Calculations on wurtzite AlN (P63mc) with PBEsol (remark: without LO-TO splitting) yield a highest phonon wavenumber at q = 0 (without LO–TO splitting) of 715 1/cm. In the lab, AlN (F-43m) shows a highest zone-centre phonon of 646 cm⁻¹ (film, infrared spectroscopic ellipsometry). With PBEsol, we obtain for rock-salt HfN (Fm-3m) (+1.6% uniaxial strain along [110]) (remark: without LO-TO splitting) a highest phonon wavenumber at q = 0 (without LO–TO splitting) of 507 1/cm. With r2SCAN+rVV10, we obtain for BiClSe (Pnma) (remark: without LO-TO splitting) a highest phonon wavenumber at q = 0 (without LO–TO splitting) of 215 1/cm. Calculations on AlCuTi (I4mm) with LDA (remark: without LO-TO splitting) yield a highest phonon wavenumber at q = 0 (without LO–TO splitting) of 313 1/cm. With PET-OMAD-S (machine-learned potential), we obtain for defect chalcopyrite Ga2Te4Zn (remark: without LO-TO splitting) a highest phonon wavenumber at q = 0 (without LO–TO splitting) of 213 1/cm. Calculations on AlF4K (Cmcm) with r2SCAN+rVV10 (remark: without LO-TO splitting) yield a highest phonon wavenumber at q = 0 (without LO–TO splitting) of 699 1/cm. Calculations on GaAl2P3 (I-4m2) with PBEsol (remark: without LO-TO splitting) yield a highest phonon wavenumber at q = 0 (without LO–TO splitting) of 447 1/cm. With PBE, we obtain for TiMoN2 (Imm2) (remark: without LO-TO splitting) a highest phonon wavenumber at q = 0 (without LO–TO splitting) of 611 1/cm. With r2SCAN, we obtain for NaO3Te (Ima2) (remark: without LO-TO splitting) a highest phonon wavenumber at q = 0 (without LO–TO splitting) of 802 1/cm. Calculations on L12 Ag3In (-1% biaxial strain in the (001) plane) with PBEsol (remark: without LO-TO splitting) yield a highest phonon wavenumber at q = 0 (without LO–TO splitting) of 158 1/cm. Calculations on Ge2Si (I41/amd) (+2% biaxial strain in the (001) plane) with PBEsol (remark: without LO-TO splitting) yield a highest phonon wavenumber at q = 0 (without LO–TO splitting) of 388 1/cm. With r2SCAN, we obtain for AlNaO8Si3 (Pc) (remark: without LO-TO splitting) a highest phonon wavenumber at q = 0 (without LO–TO splitting) of 1172 1/cm.